## GdVSe2O8 (P21/m, 48 atoms per cell, 293 K, diffraction)
Experimental results
volume of the conventional unit cell: 637.4 Å³

## KPrTe2 (R-3m, hexagonal axes, Z = 3, diffraction)
Experimental results
volume of the conventional unit cell: 446.6 Å³